Simulation summary

Crystal & Space group & Case & Method & Remark & Computed band gap [eV] & measured \\
\hline
LaCu2Zn9 & I41/amd & - & r2SCAN meta-GGA & - & 0.0 & - \\
BaTiTeO6 & P312 & - & HSE06 hybrid DFT & - & 4.2 & - \\
scheelite-type EuWO4 & - & - & HSE06 hybrid DFT & - & 2.2 & - \\
C6H2Al2Cl2O4 & P-1 & - & HSE06+D3 & - & 3.5 & - \\
LaIn2 & Imma & - & r2SCAN meta-GGA & - & 0.0 & - \\
HfCu3S4 & P-43m & on the lattice of HfAg3S4 & HSE06 hybrid DFT & - & 0.0 & - \\
InGa4As3Sb2 (11-20) & R3m, No. 160 & thickness t = 8.4 Å & r2SCAN meta-GGA & - & 1.1 & - \\
ScIr2 & P6_3/mmc, No. 194 & ISPIN = 1 & r2SCAN meta-GGA & - & 0.0 & ScIr2 (C15, Fd-3m): band gap 0 eV (a metal, no gap) \\
guanajuatite (Bi2Se3) & - & - & HSE06 hybrid DFT & - & 1.5 & Bi2Se3 (rhombohedral tetradymite, R-3m): band gap 0.22 eV (10 K, luminescence) \\
C16H12Cl4N2 & P2_1/c, No. 14 & - & r²SCAN+rVV10 & - & 3.1 & - \\
AsTe2 & C2/m & on the lattice of SbTe2 & HSE06+D3(BJ) & - & 0.4 & - \\
CoSnS & P21/c & - & r2SCAN meta-GGA & - & 0.2 & - \\
SrSn2Te3 & Immm, No. 71 & - & r²SCAN+rVV10 & - & 0.8 & - \\
TiNb2RuN4 & P-3m1, No. 164 & with the lattice vectors of TiMo2RuN4 & HSE06 hybrid DFT & - & 0.0 & - \\
CsMn(NO2)3 & R3, No. 146 & - & r²SCAN+U & - & 2.7 & - \\
LaYPdZn & Amm2, No. 38 & - & r2SCAN meta-GGA & - & 0.0 & - \\
V2Ni3Rh3 & Pmmm, No. 47 & - & r2SCAN meta-GGA & - & 0.0 & - \\
ordered Sn0.5Ge0.5N & I-42d, No. 122 & - & r2SCAN meta-GGA & - & 0.0 & - \\
La3MgAlTe7 & P6_3, No. 173 & - & r²SCAN+rVV10 & - & 1.7 & - \\
HfNH & F-43m & (110) surface, 10.4 Å film & r2SCAN meta-GGA & - & 2.2 & - \\
Ga2SbBi & P-4m2, No. 115 & - & HSE06 hybrid DFT & - & 0.0 & - \\
Ti4Co3Cu & Pmmm & - & r²SCAN+rVV10 & doubtful & 0.0 & - \\
Co3Ga2B2 & Cmmm & on the lattice of Co3Al2B2 & HSE06 hybrid DFT & - & 0.0 & - \\
C16H14CoN8 & P2_1/c, No. 14 & - & HSE06 hybrid DFT & - & 3.6 & - \\